Crystal  Symmetry  System  Theory  Remark  Magnetization M [Bohr magnetons per atom]  experiment
Na2CeThTe4  P2/m  -  r2SCAN+rVV10  -  0.18  -
MnRhIrAl  F-43m  -  r²SCAN  -  0.00  -
monoclinic CaMnCl6  C2  -  DD-r2SCANH  -  0.38  -
cubic BaSrFeSbO6  F-43m  -  GGA-PBEsol  -  0.50  -
cubic FeTi2S4  Fd-3m  -  GGA-PBEsol  not the ground state  0.32  -
triclinic Co3F8·2H2O  P-1  -  r2SCAN+U  -  0.18  -
orthorhombic Sc3VO4Cl4  Fmm2  -  LDA+U  -  0.17  -
antiperovskite Co3InN  -  -  DFT-LDA  -  0.48  -
C6H6Cl6FeO9Ru2  P-1  at 1 GPa  vdW-DF-cx  -  0.13  -
rhombohedral La2CoGeO6  R-3  -  r2SCAN+U  -  0.00  -
orthorhombic Al4SnO7  Pmn2_1  -  HSE  -  0.00  -
L12 Fe3Ge  -  -  r2SCAN+SOC  -  1.96  saturation moment per atom = 1.65 μB (cubic)
Sc6CoPt5  Cmmm  -  r²SCAN  -  0.00  -
monoclinic LaLu8Y7O16(O2)8  Cm  -  r²SCAN  -  0.00  -
triclinic C20H20MnN6O10  P-1  -  r2SCAN+rVV10  -  0.09  -
tetragonal Ce5AsS4  I4/mmm  -  r²SCAN  -  0.36  -
rhombohedral La2CoCrO6  R-3  -  r2SCAN+U  -  0.30  -
tetragonal RaAcFe2O5  P4/mmm  -  r²SCAN  -  0.00  -
α-NaFeO2  R-3m  -  r2SCAN+U  -  0.00  saturation moment per atom = 1.25 μB (in a saturating field, pulsed-field magnetization to 25 T)
monoclinic Hf15CdGe16  Cm  -  r²SCAN  -  0.00  -
cubic Mn2FeGa  -  -2% biaxial strain in the (001) plane  HSE  -  2.84  unstrained Mn2FeGa (tetragonal Heusler (D0_22-type), I4/mmm): saturation moment per atom = 0.1775 μB (5 K, magnetometry)
PbMoF6  R-3  -  vdW-DF  doubtful: it relaxed to a cell whose proportions differ from the given one's by over 8%  0.25  -
monoclinic Y2CoGa2  C2/m  -  r²SCAN  -  0.00  -
monoclinic Fe3CoPt2  P2/m  -3.6% biaxial strain in the (010) plane, other dimensions held  r²SCAN  -  1.88  -
trigonal Ce3P2Te  P-3m1  -  r²SCAN  the magnetic order is undecided  0.00  -
orthorhombic Zr9O10  Pnma  -  r²SCAN  -  0.00  -
trigonal NiS2O6F2  P-3  -  r2SCAN+U  the magnetic order is undecided  0.18  -
LiCrGe2O6  P21/c  -  vdW-DF2  in its own antiferromagnetic order  0.00  -
orthorhombic Mo5Be2B4  Cmmm  -  r²SCAN  -  0.00  -
VSe2  P-3m1  spins ferromagnetic  DFT-LDA  doubtful  0.00  -
Sc3MoN4  I-43m  -  HSEsol  -  0.00  -
MnS  I-4m2  -  GGA-PBEsol  -  0.00  -